Computed values

[HSE06] magnesium aluminum chromium sulfide (Mg2Al3CrS8) (R-3m): calculated E_g = 3.05 eV
[HSE06] sodium thorium bromide (Na3ThBr7) (Cm): calculated E_g = 4.91 eV
[HSE06] intermetallic W2Rh2CoAl5 (P-1), P-1 order: calculated E_g = 0.00 eV
[HSE12s+SOC] ruthenium platinum oxide (RuPtO4) (Cmmm), at 6 GPa (remark: doubtful): calculated E_g = 1.15 eV
[r²SCAN] intermetallic Ba2Mg4GaSn3 (P-4m2): calculated E_g = 0.00 eV
[r²SCAN] BiCuNpO6 (P-31c): calculated E_g = 0.52 eV
[r2SCANh] barium cerium titanium nitride (BaCeTiN3) (P21/c): calculated E_g = 1.35 eV
[PBEsol] lanthanum gold germanide (La2AuGe), (110)-cut slab, about 10 Å thick (on the ordered crystal's own axes), with Y for the outermost La: calculated E_g = 0.00 eV
[HSE06] sodium copper carbide (NaCuC2) (P4/mmm), +2% biaxial strain in the (110) plane, other dimensions held: calculated E_g = 2.15 eV
[DD-PBE0+SOC] Sr2AuBiO6 (C2/m): calculated E_g = 3.22 eV
[RS-DDH] SbPS (P1): calculated E_g = 1.50 eV
[M06-SX] CuTaO3 (C2/m): calculated E_g = 3.48 eV; vs observed: CuTaO3 (R-3c): band gap = 2.23 eV (powder, diffuse reflectance)
[PBE0] orthorhombic SrPbO3 (Pnma), on the r2SCAN structure: calculated E_g = 2.04 eV; vs observed: band gap = 1.76 eV (optical)
[HSE06] sodium tin lead bromide (Na4SnPb3Br12) (I4/m): calculated E_g = 2.30 eV
[r2SCAN+SOC] tantalum vanadium carbide (Ta3V2C5) (I4/mmm): calculated E_g = 0.00 eV
[PBEsol] ordered Cd0.5Hg0.5Te(110) slab (I-42d), 13.8 Å film: calculated E_g = 0.70 eV
[HSE06] iron vanadium oxide (FeVO4) (Pnc2): calculated E_g = 2.83 eV; vs observed: FeVO4 (P-1): optical gap = 2.1 eV
[HSE03] iridium palladium nickel germanide (IrPdNi2Ge2) (P4mm): calculated E_g = 0.00 eV
[HSE06] thallium silver thorium sulfide (Tl2Ag2ThS4) (C2/m): calculated E_g = 2.02 eV
[HSE06] sodium gold oxide (Na3AuO2) (P42/mnm): calculated E_g = 3.00 eV
[r²SCAN] titanium carbide (Ti8C5) (R-3m): calculated E_g = 0.00 eV
[HSE06] B4PAsSb2(11-20) slab (R3m), 8.7 Å film: calculated E_g = 0.90 eV
[HSE06] sodium barium arsenide (Na4BaAs2) (R-3m): calculated E_g = 1.24 eV
[LDA] lutetium carbide (Lu3C) (Immm): calculated E_g = 0.00 eV